Simulation summary

Calculations on AcB6 (space group Pm-3m) with r²SCAN yield a bulk elastic modulus of 179 GPa.
Calculations on trigonal In$_{5}$AlSb$_{4}$As$_{2}$ (space group P3m1) with GGA-PBEsol yield a bulk elastic modulus of 47 GPa.
Calculations on monoclinic AgMo$_{7}$Se$_{16}$ (space group Cm) with r2SCAN+rVV10 yield a bulk elastic modulus of 44 GPa.
Calculations on Zr2CTe (space group P63/mmc) with r²SCAN yield a bulk elastic modulus of 142 GPa.
Calculations on tetragonal CaMg$_{6}$In$_{2}$ (space group P4/mmm) with r²SCAN yield a bulk elastic modulus of 40 GPa.
Calculations on orthorhombic LaScNi$_{2}$Si$_{4}$ (space group Amm2) with r²SCAN yield a bulk elastic modulus of 125 GPa.
Calculations on BaPdAu (space group P-6m2) with r²SCAN yield a bulk elastic modulus of 56 GPa.
With r²SCAN, we obtain for monoclinic MnFeGe$_{2}$ (space group P2$_{1}$) a bulk elastic modulus of 92 GPa.
Calculations on rhombohedral MgPd$_{4}$Ga$_{3}$ (space group R-3m) with r²SCAN yield a bulk elastic modulus of 140 GPa.
Calculations on rhombohedral CrPt$_{2}$Al$_{4}$ (space group R-3m) with GGA-PBEsol yield a bulk elastic modulus of 159 GPa.
With r²SCAN, we obtain for PdRhTiSe4 (space group Cm) a bulk elastic modulus of 84 GPa.
Calculations on tetragonal CaTiIr (space group P4/nmm) with r²SCAN yield a bulk elastic modulus of 69 GPa.
Calculations on orthorhombic NaAgMoO$_{4}$ (space group Pnma) with r²SCAN yield a bulk elastic modulus of 50 GPa.
Calculations on Ce2FeO4 (space group I4/mmm) with SevenNet-l3i5 (machine-learned potential) (remark: doubtful: it relaxed to a cell whose proportions differ from the given one's by over 8%) yield a bulk elastic modulus of 124 GPa.
Calculations on alpha-strontium dibromide with r2SCAN+rVV10 yield a bulk elastic modulus of 28 GPa.
With PET-OMAD-S+D3(BJ) (machine-learned potential), we obtain for monoclinic CdMgZn$_{3}$S$_{2}$Te$_{3}$ (space group Cm) a bulk elastic modulus of 56 GPa.
Calculations on L12 PdCu$_{3}$ with r²SCAN yield a bulk elastic modulus of 169 GPa.
When Ca2N (R-3m) is measured, the bulk modulus is 45 GPa (synchrotron powder XRD in a diamond-anvil cell at room temperature). With r2SCAN+rVV10, we obtain for rhombohedral calcium subnitride (Ca$_{2}$N) (space group R-3m) a bulk elastic modulus of 37 GPa.
Calculations on monoclinic Y$_{4}$RhSe$_{2}$S (space group P2/m) with r²SCAN yield a bulk elastic modulus of 75 GPa.
Calculations on rhombohedral SrCa$_{2}$Zn$_{2}$In$_{2}$ (space group R-3m) with r²SCAN yield a bulk elastic modulus of 34 GPa.
With r²SCAN, we obtain for monoclinic Ni$_{3}$IrB$_{2}$ (space group C2/m) a bulk elastic modulus of 237 GPa.
Calculations on tetragonal zinc tin trioxide (ZnSnO$_{3}$) (space group P4/mbm) with rigid-ion Morse (force field) yield a bulk elastic modulus of 154 GPa.
In the lab, Nb (Im-3m) shows a bulk modulus of 170.2 GPa (298 K, isothermal). Calculations on cubic columbium (Nb) (space group Fd-3m) with PET-MAD-S 1.6 (machine-learned potential) yield a bulk elastic modulus of 151 GPa.
Calculations on orthorhombic In$_{4}$AlP$_{4}$As (space group Imm2) with PET-OMAD-S (machine-learned potential) yield a bulk elastic modulus of 64 GPa.
With optB88-vdW, we obtain for CS2 (space group P42/mnm) a bulk elastic modulus of 7 GPa.
With r²SCAN, we obtain for MoFe4Ru (space group F-43m) a bulk elastic modulus of 196 GPa.
With r2SCAN+rVV10, we obtain for orthorhombic NdSbSe (space group Pnma) a bulk elastic modulus of 56 GPa.
Calculations on rhombohedral BiScF$_{6}$ (space group R-3) with r²SCAN yield a bulk elastic modulus of 6 GPa.
As measured, CoFe2O4 (alloy, Fd-3m) has a bulk modulus of 176.1 GPa (synchrotron X-ray diffraction in He or Ne). Calculations on CoFe2O4 (space group Imma) with r2SCAN+U, Reuss's bound at 300 K yield a bulk elastic modulus of 187 GPa.
With r²SCAN, we obtain for Cr4C3N (space group R3m) a bulk elastic modulus of 324 GPa.
Calculations on orthorhombic Ti$_{2}$CuAlPt (space group Amm2) with PET-OMat-S (machine-learned potential) yield a bulk elastic modulus of 140 GPa.
Calculations on wurtsalt ZnZrN$_{2}$ with r²SCAN yield a bulk elastic modulus of 193 GPa.